First-principles data

We ran r²SCAN on Tl₂Pd₅Se₆ [P4₂/mnm] and found that its calculated bandgap energy is 0.00 eV.
We ran HSE06 on NaCaBeSi₂O₆F [P2₁2₁2₁] and found that its calculated bandgap energy is 7.30 eV.
We ran HSE06 on (N2H6)(AsF3)F2 [Ama2] and found that its calculated bandgap energy is 6.66 eV.
When luzonite-type In3GaAs4 [P-43m] is calculated with optB88-vdW, the calculated bandgap energy is 0.00 eV. In the lab, In0.75Ga0.25As (alloy, F-43m) shows a band gap of 0.57 eV (12 K, band-to-band photoluminescence peak).